First-principles data

orthorhombic CaIrInGa2Al (space group Pmma), Sr substitutional on Ca (SrCa), sublattice concentration 1/4 | r²SCAN | cell length a: 7.841 Å | b-axis lattice constant: 4.166 Å | lattice parameter c: 7.239 Å | mean dopant-site bond length (CN = 13): 3.309 Å | ΔV/V (per-atom volumes): 1.685 %
cubic ZrGa3 (space group Pm-3m) | r²SCAN | DOS at the Fermi level: 0.36 per eV per atom
orthorhombic CaCuO2 (space group Cmcm) | r2SCAN+U | density: 4.51 g cm⁻³ | signed distance to the hull of all other phases (positive above): 18 meV atom⁻¹
HfS2(0001)/Dy2O3(110) interface | r2SCAN+rVV10 with HSE06 band edges (remark: 4f levels left out) | valence band offset of HfS2 with respect to Dy2O3: -0.11 eV | conduction band offset of HfS2 with respect to Dy2O3: -3.76 eV
monoclinic LaScInN3 (space group P2/m) | PBEsol | min. optical phonon freq. at Γ (imag. as negative): -274.8 cm⁻¹
Na3NiIn2O6 (space group C2/m) | r2SCAN+U | ΔE_hull: 41 meV atom⁻¹ | density: 5.43 g cm⁻³
monoclinic tritin tetroxide (Sn3O4) (space group P21/c), under uniaxial strain of -1% in the [001] direction | r2SCAN+rVV10 | min. optical phonon freq. at Γ (imag. as negative): 76.35 cm⁻¹
rock-salt YSe (space group Fm-3m), neutral Se vacancy, Se-rich | r²SCAN | formation energy before geometry optimization: 4.38 eV
rhombohedral La2Ir3Ge (space group R-3m) | r²SCAN | min. optical phonon freq. at Γ (imag. as negative): 28.96 cm⁻¹
BaIn2Se2S2 (space group Cccm), electrons | r2SCAN + spin-orbit coupling | thermoelectric power at 600 K and a carrier density of 1e+18 cm⁻³: -542 μV K⁻¹ | thermoelectric power at 600 K and a carrier density of 1e+19 cm⁻³: -351 μV K⁻¹ | thermoelectric power at 600 K and a carrier density of 1e+20 cm⁻³: -191 μV K⁻¹ | thermoelectric power at 600 K and a carrier density of 1e+21 cm⁻³: -59 μV K⁻¹
cubic Ag7PSe6 (space group P213) | r²SCAN | mean Bader basin volume V_Bader of Ag: 20.8 Å3 | mean Bader basin volume V_Bader of P: 14.7 Å3 | mean Bader basin volume V_Bader of Se: 26.3 Å3
triclinic rhenium sulfide selenide (ReSeS) (space group P-1) | r2SCAN + spin-orbit coupling | r²SCAN bandgap including SOC: 1.05 eV [experimental value: ReSeS (alloy, P-1): optical gap = 1.39 eV (exciton peak in optical absorption)]
RbPSe2S (space group Immm) | r2SCAN+rVV10 (remark: without LO-TO splitting) | highest optical phonon frequency at Γ: 519 cm⁻¹
low-temperature 2H-barium manganite | r2SCAN+U and HSE06 (remark: signs depend on the cell's orientation) | piezoelectric stress constant (e15): -0.03 C/m² | piezoelectric stress constant (e31): -0.42 C/m² | piezoelectric stress constant (e33): -1.52 C/m²
rhombohedral Mg8Mn3O11 (space group R-3m), temperature: 300, mass of: Mn, mass: 24.3 | Boltzmann equation in r2SCAN+U, with Mn's mass set to 24.3 (remark: without scattering by spins) | lattice thermal conductivity along the b axis at room temperature (BTE, r2SCAN+U) with the atomic mass of one element modified: 22.63 W/(m K) | c-axis lattice thermal conductivity at room temperature from the Boltzmann transport equation in r2SCAN+U with the atomic mass of one element modified: 20.29 W/(m K)
amorphous Si58Al32P10 oxide | r2SCAN+rVV10 (remark: a learned potential made the glass; this method failed its lab check; its conductivities tend to be low) | Allen-Feldman thermal conductivity at room temperature: 0.939 W/(m K) | thermal diffusivity α at room temperature: 0.516 mm²/s
KPrTe2 (space group R-3m) | r2SCAN + spin-orbit coupling | σ_aa/τ at zero doping and T = 600 K: 3.8e-05 ×10¹⁸ per Ω m s | σ_aa/τ at zero doping and T = 900 K: 0.0043 ×10¹⁸ per Ω m s | intrinsic electrical conductivity in the c direction divided by the relaxation time at 600 K: 1.3e-05 ×10¹⁸ per Ω m s | intrinsic electrical conductivity in the c direction divided by the relaxation time at 900 K: 0.0015 ×10¹⁸ per Ω m s
rhombohedral Be2(BO3)Br (space group R-3c) | r²SCAN | bromine electric field gradient (V_zz): 28.5 ×10²¹ V/m² | η of the EFG at Br: 0.00 | Br quadrupolar coupling magnitude: 213 MHz | Br NQR frequency ν_NQR (highest line): 107 MHz
indium arsenide (InAs), Na substitutional on In (NaIn), sublattice concentration 1/16 | r²SCAN | cell length a: 6.125 Å | mean dopant-site bond length (CN = 4): 2.761 Å | ΔV/V (per-atom volumes): 0.823 %
orthorhombic ErIrGe2 (space group Immm) | r²SCAN | DOS at the Fermi level: 0.29 per eV per atom
KCdVBr6 (space group C2/c) | r2SCAN+U+rVV10 | per-atom electron population of the occupied Br(4p) states: 5.5 | Br 4p-band center vs. VBM (occupied states): -1.68 eV
TiSi2-type titanium digermanide, under uniaxial strain of +3% in the [100] direction | SevenNet-0 (machine-learned potential) | total energy per atom referenced to zero strain: 3.323 meV atom⁻¹ | uniaxial stress σ (positive in tension): 2.294 GPa
monoclinic KTl2Cl4 (space group C2/m) | r2SCAN+rVV10 | potassium electric field gradient (V_zz): -1.69 ×10²¹ V/m² | η of the EFG at K: 0.16 | K quadrupolar coupling magnitude: 2.46 MHz | K NQR frequency ν_NQR (highest line): 1.24 MHz
orthorhombic Cd3PbTe4 (space group Pmm2) | r²SCAN | ΔE_f: -0.5 eV atom⁻¹